Computed values

HSE06 predicts that Ba4LiB3N6 (space group Im-3m) has a theoretical lowest direct bandgap of 3.760 eV.
GW (G0W0 from r2SCAN) gives ordered Ga0.6Al0.4As (space group Imm2) a theoretical lowest direct bandgap of 2.038 eV. As measured, Ga0.6Al0.4As (alloy, F-43m) has a band gap of 1.92 eV (film, 296 K, band-edge photoluminescence peak energy, composition by AES).
HSE06+D3 gives HgAt2 (space group P42/nmc) a theoretical lowest direct bandgap of 1.220 eV.
sX-LDA gives Sn3TeSe8 (space group R-3m) (remark: doubtful: the gap is so narrow that the bands may be crossed or inverted) a theoretical lowest direct bandgap of 0.882 eV.
GW (G0W0 from HSE06) predicts that HfBaAs2O8 (space group C2/m) (same cell size and shape as BaHfP2O8) has a theoretical lowest direct bandgap of 7.231 eV.
HSE06@PBE gives ordered AlSe0.75S0.25 (space group P3m1) a theoretical lowest direct bandgap of 3.027 eV.
r2SCAN predicts that a slab cut parallel to the (100) plane of CdBa2B2O6 (approx. thickness 8 Å, Pb instead of the outermost Ba) has a theoretical lowest direct bandgap of 3.286 eV.
AM05 gives CdCu2SiS2Te2 (space group Fmm2) (under 2 GPa pressure) a theoretical lowest direct bandgap of 0.431 eV.
HSEsol gives ordered HfPtSe3.5Te0.5 (space group P3m1) a theoretical lowest direct bandgap of 1.207 eV.
HSE06+D3(BJ) gives C4H4N6S2 (space group C2/c) (under 4 GPa pressure) a theoretical lowest direct bandgap of 4.797 eV.
HSEsol predicts that CaZrN2 (space group R-3m) (-0.5% biaxial strain in the (0001) plane) has a theoretical lowest direct bandgap of 2.035 eV.
MN15 gives gamma-PdCl2 a theoretical lowest direct bandgap of 4.585 eV.
r2SCAN+D3(BJ) gives C8H32N4O16P4 (space group I-4) (under 1 GPa pressure) a theoretical lowest direct bandgap of 6.334 eV.
LDA gives ordered Pb3Cd2Se2Te0.5S2.5 (space group Pm) (-1.5% [100] uniaxial strain) a theoretical lowest direct bandgap of 0.317 eV.
HSE06 predicts that CaTe (space group P63/mmc) (pressure: 1.5 GPa, input prototype: NiAs) has a theoretical lowest direct bandgap of 2.824 eV.
HSE06+D3(BJ) gives C5H4N2O2 (space group P21/m) (under 3 GPa pressure) a theoretical lowest direct bandgap of 4.237 eV.
LDA gives the (100) facet of PbCa2 (space group Pnma) (18.4 Å thick) (remark: doubtful: the gap is so narrow that the bands may be crossed or inverted) a theoretical lowest direct bandgap of 0.382 eV. As measured, bulk PbCa2 (PbCl2 type, Pnma) has a band gap of 0.46 eV.
LDA gives ordered Ga0.25Al0.75N (space group P3m1) (+0.75% [0001] uniaxial strain) a theoretical lowest direct bandgap of 3.345 eV. Experiment gives Ga0.25Al0.75N (alloy, wurtzite, P63mc) a band gap of 5.25 eV (film, 300 K, deep-UV photoluminescence).
CAM-B3LYP predicts that ordered Ag2GeS2Te0.5Se0.5 (space group Cm) has a theoretical lowest direct bandgap of 4.100 eV.
HSE06 predicts that Al2SrP2 (space group P63/mmc) has a theoretical lowest direct bandgap of 2.016 eV.